Measured properties

Q: What conventional cell volume has been measured for LaPtSi3 (tetragonal BaNiSn3-type, I4mm, Z = 2, 300 K, powder neutron diffraction)?
A: 182.1 Å³, or 18.21 Å³ per atom.

Q: What conventional cell volume has been measured for NaLiCO3 (P1, 54 atoms per cell, 295 K, diffraction)?
A: 582.2 Å³, or 10.78 Å³ per atom.

Task: give the experimental result for CaSn2Ir (Cmcm, 16 atoms per cell, X-ray diffraction).
Answer: conventional cell volume 351.7 Å³, or 21.98 Å³ per atom

Task: give the experimental result for YPt2 (Fd-3m, Z = 8, diffraction).
Answer: conventional cell volume 440.2 Å³, or 18.34 Å³ per atom

Task: give the experimental result for Cu2AsO5 (Pnnm, Z = 4, diffraction).
Answer: conventional cell volume 418 Å³, or 13.06 Å³ per atom

Task: give the experimental result for Si3H9N (P-1, 26 atoms per cell, diffraction).
Answer: conventional cell volume 325.3 Å³, or 12.51 Å³ per atom

Task: give the experimental result for CaZnSi3O8 (P-1, Z = 2, 293 K, diffraction).
Answer: conventional cell volume 337.9 Å³, or 13.00 Å³ per atom

Task: give the experimental result for KAuCl4 (P21/c, 24 atoms per cell, diffraction).
Answer: conventional cell volume 662.7 Å³, or 27.61 Å³ per atom

Q: What conventional cell volume has been measured for CeFe9Si4 (tetragonal, ordered NaZn13-derived, I4/mcm, 56 atoms per cell, powder XRD)?
A: 726.7 Å³, or 12.98 Å³ per atom.

Q: What conventional cell volume has been measured for Na (Im-3m, 2 atoms per cell, diffraction)?
A: 78.51 Å³, or 39.26 Å³ per atom.

Task: give the experimental result for BaH4C4O6 (P21/c, 60 atoms per cell, 298 K, diffraction).
Answer: conventional cell volume 610.2 Å³, or 10.17 Å³ per atom

Q: What conventional cell volume has been measured for CdTe (zincblende, F-43m, 8 atoms per cell)?
A: 270.1 Å³, or 33.76 Å³ per atom.

Task: give the experimental result for Mg2PO4OH (epsilon polymorph, orthorhombic, Pnma, Z = 4, 298 K, powder XRD).
Answer: conventional cell volume 374.7 Å³, or 10.41 Å³ per atom

Q: What conventional cell volume has been measured for LaCoGe (P4/nmm, 6 atoms per cell, diffraction)?
A: 123.6 Å³, or 20.60 Å³ per atom.

Q: What conventional cell volume has been measured for Cs2Mo15S19 (R-3c, hexagonal axes, Z = 6, 293 K, diffraction)?
A: 4411 Å³, or 20.42 Å³ per atom.

Task: give the experimental result for RbLaNb2O7 (Dion-Jacobson tetragonal, P4/mmm, Z = 1, powder).
Answer: conventional cell volume 167.4 Å³, or 15.22 Å³ per atom

Task: give the experimental result for H5C5IBrN (Pca21, 52 atoms per cell, 85 K, diffraction).
Answer: conventional cell volume 756 Å³, or 14.54 Å³ per atom

Q: What conventional cell volume has been measured for TlTe (tetragonal, I4/mcm, Z = 16)?
A: 1031 Å³, or 32.22 Å³ per atom.

Task: give the experimental result for YIn3 (Pm-3m, Z = 1, experimental value quoted from Havinga et al. 1970).
Answer: conventional cell volume 96.83 Å³, or 24.21 Å³ per atom

Q: What conventional cell volume has been measured for Ba6Ru2Na2Mn2O17 (12H, P63/mmc, 58 atoms per cell)?
A: 869.9 Å³, or 15.00 Å³ per atom.

Q: What conventional cell volume has been measured for Sr2Cu6P5 (I4/mmm, 26 atoms per cell, 293 K, powder X-ray diffraction)?
A: 417.6 Å³, or 16.06 Å³ per atom.

Task: give the experimental result for DyAl2 (Fd-3m, 24 atoms per cell).
Answer: conventional cell volume 480 Å³, or 20.00 Å³ per atom

Task: give the experimental result for AlN (hcp, P63mc, 4 atoms per cell).
Answer: conventional cell volume 41.67 Å³, or 10.42 Å³ per atom

Task: give the experimental result for Hg3Te2Br2 (cubic, I213, Z = 4).
Answer: conventional cell volume 881.7 Å³, or 31.49 Å³ per atom